First-principles data

RhTe2/1L-WS2 junction
functional: r2SCAN+rVV10
work of separation without relaxation: 0.321 J/m2
interlayer spacing at the contact: 3.37 Å
WF of the contact: 5.16 eV
vacuum level shift on adding the 2D layer: -0.252 eV

Gd2Cu(SeO3)4 [P21/c, monoclinic]
functional: r2SCAN+U
Curie-Weiss temperature θCW: 0.18 K

Hf5Ga2C3 [R-3m, rhombohedral], at 8 gigapascals
functional: PET-OMAD-S (machine-learned potential)
lowest zone-center optical phonon frequency (negative if imaginary): 51.59 1/cm

half-Heusler YNiBi, at 4 gigapascals
functional: DFT-LDA
remark: doubtful: the gap is so narrow that the bands may be inverted
mh* (harmonic average over directions): 0.224 m_0
observed: YNiBi (F-43m) at ambient pressure: hole mass 0.4 m_e (powder, 300 K, density-of-states mass from Seebeck and Hall data)

Ni2B [I4/mcm]
functional: DFT-LDA
V/N: 8.3 Å³/atom
observed: volume 8.82 Å³/atom (diffraction)

Ru5Ir3 [Pmm2, orthorhombic]
functional: r2SCAN meta-GGA
mean net atomic charge of Ru from Bader analysis: 0.10 e
mean net atomic charge of Ir from Bader analysis: -0.17 e

CuBe2GaTe4 [I-42m, tetragonal], valence-band holes
functional: HSE06+SOC
(S²σ/τ)_max at T = 300 K: 5.2 ×10¹⁰ W/(m K² s)
(S²σ/τ)_max at T = 600 K: 17 ×10¹⁰ W/(m K² s)
(S²σ/τ)_max at T = 900 K: 35 ×10¹⁰ W/(m K² s)

TaFe9Al2 [P4/mmm]
functional: r2SCAN meta-GGA
saturation magnetisation μ_0M_s: 1.54 T
electron spin polarisation at εF: -30 %

CaPb2O2Cl2 [C2/m, monoclinic], 2D sheet, 1-layer-thick film
functional: rVV10
conduction band minimum below the vacuum level: 3.25 eV

Sr2CrO3Br [P4/nmm], at 600 K
functional: r2SCAN+U+rVV10
cutoff frequency for 50% of the phonon heat transport in 100 nm grains: 69 1/cm
cutoff frequency for 90% of the phonon heat transport in 100 nm grains: 332 1/cm

Mo4SiC2P [P-6m2, hexagonal]
functional: DFT (PBEsol)
mean density of states in a window of roughly ±0.2 eV centred on EF: 0.617 states/eV per atom
G_VRH: 95.54 GPa
Young's modulus E in the Hill approximation: 253.3 GPa
elastic constant C11: 334.7 GPa
elastic constant C12: 143.9 GPa
elastic constant C13: 221.4 GPa

AlB12H12 [P-1, triclinic]
functional: HSE06 hybrid DFT
calculated band gap: 2.00 eV

GdLuO3 [Pnma, orthorhombic]
functional: r2SCAN meta-GGA
crystal density: 9.13 g/cm³
decomposition energy ΔEd (compound minus competing phases): 49 meV/atom
E_coh: 7.09 eV per atom

SmCoH6 [R-3m, rhombohedral]
functional: r2SCAN meta-GGA
remark: 4f levels left out
calculated band gap: 2.04 eV

ScCu on GaP(001)
functional: r2SCAN meta-GGA
interface energy: -1.26 J/m2

GaSnF5 [C2/c, monoclinic], valence-band holes
functional: HSE06+SOC
(S²σ/τ)_max at T = 300 K: 19 ×10¹⁰ W/(m K² s)
(S²σ/τ)_max at T = 600 K: 26 ×10¹⁰ W/(m K² s)
(S²σ/τ)_max at T = 900 K: 29 ×10¹⁰ W/(m K² s)

BaReH9 (barium rhenium hydride) [P63/mmc, hexagonal]
functional: r2SCAN meta-GGA
E_hull: 0.0 meV/atom
E_coh: 3.13 eV per atom
crystal density: 4.88 g/cm³
formation enthalpy with spin-orbit coupling: -0.341 eV per atom
observed: density 4.86 g/cm³

1T-TaS2/1L-Bi2Te3 junction
functional: r2SCAN+rVV10
work of separation without relaxation: 0.276 J/m2
interlayer spacing at the contact: 3.32 Å
WF of the contact: 5.21 eV

MgTa2Sn [P4/mmm]
functional: PET-MAD-S 1.6 (machine-learned potential)
lowest zone-center optical phonon frequency (negative if imaginary): 131.8 1/cm

Ir2Al5 [Cccm, orthorhombic]
functional: r2SCAN meta-GGA
V/N: 14.9 Å³/atom

C3H6KNO5 [P21/c, monoclinic]
functional: r2SCAN+SOC
r²SCAN energy gap with spin-orbit interaction: 4.99 eV

SrScSi4N7(10-10) slab [P63mc, hexagonal], N termination above SrSi (out of SrScSi), 2 N, Sc (out of SrScSi), 2 Si, 2 N and Si2N3
functional: r2SCAN meta-GGA
depth of empty surface states below the conduction band minimum: 0.70 eV
average surface stress (fxx + fyy)/2 (positive in tension): -0.4 N/m

MgAl2(PO4)2(OH)2·8H2O [P-1]
functional: r2SCAN meta-GGA
Al 3p orbital occupancy per atom: 0.7
occupied Al 3p band centre relative to the VBM: -4.77 eV
H 1s orbital occupancy per atom: 0.4
occupied H 1s band centre relative to the VBM: -6.71 eV
P 3p orbital occupancy per atom: 1.1
occupied P 3p band centre relative to the VBM: -4.94 eV

CaSi4C4 [R-3m]
functional: r2SCAN meta-GGA
calculated smallest direct gap: 1.96 eV

Zr2NbIn [P4/mmm, tetragonal]
functional: r2SCAN meta-GGA
imaginary part of the interband dielectric function at 3 eV: 15
imaginary part of the interband dielectric function at 5 eV: 6.3

LaAlO3(0001) (R-3c)/TiO2(101) (P42/mnm)
functional: r2SCAN+rVV10
work of separation per unit area: 1.91 J/m2
shortest distance across the interface: 1.88 Å
dipole-induced potential shift at the interface: -1.06 eV

ordered Cs0.5Na0.5MgSb0.25As0.75 [I4mm, tetragonal]
functional: DFT (PBEsol)
remark: doubtful
low-frequency dielectric constant: 13.7

Ca2SnS4 [Pnma]
functional: r2SCAN+rVV10
⟨V_Bader⟩(Ca): 13.6 Å3
⟨V_Bader⟩(Sn): 18.7 Å3
⟨V_Bader⟩(S): 34.7 Å3

Ba6Y2Al4O15 [P2/c]
functional: HSE06 hybrid DFT
calculated band gap: 5.55 eV

C7H12N2O3 [P-1, triclinic]
functional: r2SCAN+rVV10
average electron effective mass: 5.90 m_0

monolayer PdS2 on TiC(100)
functional: r2SCAN+rVV10
work of separation without relaxation: 0.597 J/m2
interlayer spacing at the contact: 2.731 Å
WF of the contact: 4.652 eV
vacuum level shift on adding the 2D layer: -0.016 eV

LiGe2N3 [Cmc21, orthorhombic], valence-band holes
functional: r2SCAN+SOC
(S²σ/τ)_max at T = 300 K: 33 ×10¹⁰ W/(m K² s)
(S²σ/τ)_max at T = 600 K: 42 ×10¹⁰ W/(m K² s)
(S²σ/τ)_max at T = 900 K: 41 ×10¹⁰ W/(m K² s)